- TlH<sub>2</sub>AsO<sub>4</sub> in I-42d, No. 122: r2SCAN H–O nearest-neighbor distance 1.20 Å, As–O nearest-neighbor distance 1.70 Å, Tl–O nearest-neighbor distance 2.91 Å
- xenotime HoPO<sub>4</sub>: HSE06+D3 bulk modulus K 165 GPa [lab value: bulk modulus = 152 GPa (zircon, single crystal, 300 K, high-pressure single-crystal XRD)]
- Ta<sub>2</sub>Zr<sub>3</sub>Hf<sub>2</sub>ZnO<sub>16</sub> in P1, No. 1: r2SCAN heat of formation -3.36 eV/atom
- (210) Ta<sub>4</sub>C<sub>3</sub>N surface in Pm-3m, No. 221, terminated by TaC (out of Ta<sub>2</sub>CN), with Ta<sub>2</sub>C<sub>2</sub> beneath: r2SCAN work function Φ 3.92 eV
- GaTi<sub>3</sub>B<sub>4</sub> in Pmmm, No. 47: r2SCAN unscreened Drude plasma energy 3.13 eV, smallest eigenvalue of the unscreened plasma frequency tensor 2.64 eV, ħω of the lowest plasmon 20.80 eV, percentage of solar radiation absorbed by an opaque slab 46 %, fraction of daylight transmitted by a 10-nm-thick film 25 %, hyperbolic window width 0.00 eV
- CGe<sub>2</sub>Si<sub>5</sub> in P3m1, No. 156, applied [11-20]–[1-100] shear of +2.25%: WC theoretical energy gap 0.00 eV
- RbKI<sub>2</sub>O<sub>6</sub> in Pm, No. 6: HSE12s (remark: without LO-TO splitting) top zone-centre optical mode 860 cm-1
- hexagonal GaN (10-10) covered by cubic NbN (100): r²SCAN+rVV10 shortest interfacial contact distance 2.09 Å, interface dipole potential step ΔV -1.40 eV
- Pt<sub>4</sub>Ni<sub>4</sub>Fe in I4/mmm, No. 139: PBEsol magnetic moment 0.76 Bohr magnetons per atom
- AgBiOSe in P4/nmm: HSE06 theoretical energy gap 1.14 eV [lab value: band gap = 0.96 eV (powder, optical characterization)]
- LaMg7Zn5 in Imm2: r2SCAN intrinsic resistivity at 300 K 14.0 uOhm cm
- cubic MgO (100) covered by hexagonal Cd (0001): r²SCAN+rVV10 (remark: this method failed a lab check: work of separation) interface separation energy 0.509 J/m^2